Computed values

We ran r²SCAN on Pd6Cu3Sn (P21/m, #11) and found that its W_adh with a sapphire (0001) substrate from r²SCAN is 0.79 J m-2. We ran Boltzmann equation in r2SCAN+U on MgMn(CO3)2 (R-3, #148) (temperature: 300) and found that its mean fractional linewidth ⟨Γ/ω⟩ at T = 300 K from the r2SCAN+U phonon Boltzmann equation is 1.38 % and its coherence fraction κC/κL at 300 K (r2SCAN+U, BTE) is 3.73 %. When KCrSe2 (R-3m) is calculated with PBEsol+SOC, the maximum site-projected spin moment is 2.989 μB and the largest single-atom μ_orb (magnitude) is 0.003 μB. When C6H6BrCuNO4 (P21/c, #14) is calculated with r2SCAN+rVV10, the V/N is 10.9 Å^3/atom. Experiment gives C6H6BrCuNO4 (P21/c) a volume of 11.38 Å³/atom (173 K, diffraction). When ordered Mo0.25W0.75O3 (Pm, #6) is calculated with SCAN0, the calculated direct band gap is 3.551 eV. When Na2Si2S5 (Cmcm) is calculated with r²SCAN, the average second-order on-site IFC of Na atoms is 20 N/m, the average second-order on-site IFC of Si atoms is 324 N/m and the average second-order on-site IFC of S atoms is 161 N/m. When free carriers (electrons) in BaLaAlO4 (P212121, #19) is calculated with r2SCAN+SOC, the thermopower at 600 K for a doping level of 1e+18 cm⁻³ is -728 μV K⁻¹, the thermopower at 600 K for a doping level of 1e+19 cm⁻³ is -530 μV K⁻¹, the thermopower at 600 K for a doping level of 1e+20 cm⁻³ is -333 μV K⁻¹ and the thermopower at 600 K for a doping level of 1e+21 cm⁻³ is -152 μV K⁻¹. When the (001) surface of lacunar spinel V4GaSe8 (F-43m, #216) (15.1 Å film) is calculated with PBEsol+DMFT, the largest lasting magnetic moment of any d shell in the paramagnetic regime is 1.884 μB and the maximum equal-time d-shell moment is 2.459 μB. When orthorhombic CaCl2 (Pnnm) is calculated with r2SCAN+rVV10, the B/G ratio is 2.07, the longitudinal wave velocity is 4.55 km/s, the transverse speed of sound is 2.47 km/s, the average elastic wave velocity vm is 2.75 km/s, the Debye temperature is 272 K and the minimum phonon thermal conductivity is 0.58 W m⁻¹ K⁻¹. When holes in ZrTi2Ni2Pd2As4 (Pm) is calculated with HSE06+SOC, the thermopower at 300 K for a doping level of 1e+18 cm⁻³ is -3 μV K⁻¹, the thermopower at 300 K for a doping level of 1e+19 cm⁻³ is -2 μV K⁻¹, the thermopower at 300 K for a doping level of 1e+20 cm⁻³ is 7 μV K⁻¹ and the thermopower at 300 K for a doping level of 1e+21 cm⁻³ is 35 μV K⁻¹. We ran r2SCAN with HSE06 band edges on a F_{S} center in 6H-zinc sulfide (site 2b at 1/3 2/3 0.29, in the growth that favours it most) and found that its E_f(q = +1, EF = E_VBM) is -0.70 eV and its E_f(q = -1, EF = E_VBM) is 4.36 eV. We ran HSE06 on CoTeCl (P-1) (on the lattice of CoSeCl) (remark: doubtful) and found that its electron band mass is 0.85 m0. We ran r2SCAN+U on HgIn2UI6 (P1, #1) and found that its mh* (13° from b) is 0.93 m0, its hole effective mass at 11° from [1−11] is 1.6 m0 and its effective mass of holes at 26° to the bc-plane normal is 5.6 m0. We ran r²SCAN on Sc2NiPt (Fm-3m, #225) and found that its average volume of scandium atoms by Bader partitioning is 10.4 Å^3, its average volume of nickel atoms by Bader partitioning is 18.8 Å^3 and its average volume of platinum atoms by Bader partitioning is 27.4 Å^3. We ran r²SCAN on CsRb3Cd2Pb2 (Pm) and found that its b-axis electron effective mass is 0.33 m0, its effective electron mass at 5° to the [10−1] direction is 0.43 m0 and its effective electron mass at 7° to the [101] direction is 0.94 m0. When Sc2Co3Ir3B4 (Cmmm, #65) is calculated with GAM, the mean density of states in a window of roughly ±0.4 eV centred on EF is 0.540 states/eV per atom and the maximum phonon frequency at Γ (simulation cell) is 848.2 cm⁻¹. When Ag2HgSiTe4 (I-42m, #121) is calculated with HSE06+SOC, the undoped a-axis Seebeck coefficient at 300 K is -592 μV K⁻¹, the undoped a-axis Seebeck coefficient at 600 K is -329 μV K⁻¹, the undoped a-axis Seebeck coefficient at 900 K is -252 μV K⁻¹, the Seebeck tensor component Scc at 300 K without doping is -549 μV K⁻¹, the Seebeck tensor component Scc at 600 K without doping is -239 μV K⁻¹ and the Seebeck tensor component Scc at 900 K without doping is -133 μV K⁻¹. We ran r2SCAN+rVV10 and r2SCAN on WOCl4 (tungsten oxytetrachloride) (I4, #79) (remark: signs depend on the cell's orientation) and found that its piezoelectric strain constant d14 is -0.5 pC/N, its piezoelectric strain constant d15 is 3.1 pC/N, its piezoelectric strain constant d31 is -6.0 pC/N and its piezoelectric strain constant d33 is 21.5 pC/N. We ran r²SCAN on La6FeRh2 (P21/c, #14) and found that its plasma energy is 1.91 eV, its RMS Fermi velocity is 2.27 ×10⁵ m/s, its ρ·λ is 32.6 ×10⁻¹⁶ Ω m², its smallest intraband plasma frequency is 1.74 eV, its max. plasma freq. is 2.13 eV and its electrical resistivity times electron mean free path (ρ·λ) for transport along the best axis is 27.4 ×10⁻¹⁶ Ω m². When Tl2PaBr4F2 (C2/m, #12) is calculated with r2SCAN+rVV10, the magnitude of the Pa spin magnetic moment with spin-orbit coupling is 0.70 μB and the total ms (with SOC) is 0.94 μB per formula unit. When Y3AgSiSe7 (P63, #173) is calculated with r²SCAN, the me* (∥ ab) is 1.1 m0 and the electron effective mass along c is 0.74 m0. We ran r2SCAN+U on KLi3Mn4F12 (Im-3) and found that its electron band mass is 0.57 m0. When CsKPbTiO4 (R3, #146) is calculated with r²SCAN, the mass density is 4.61 g/cc, the E_hull (compound itself excluded from the hull) is 18 meV per atom and the cohesive energy is 4.82 eV atom⁻¹. When F-43m BN(110) on I-42d AgInTe2(110) is calculated with r2SCAN+rVV10 with HSE06 band edges, the valence band offset ΔEv (positive if lower in the substrate) is -2.40 eV and the conduction band offset ΔEc (positive if lower in the substrate) is 2.60 eV.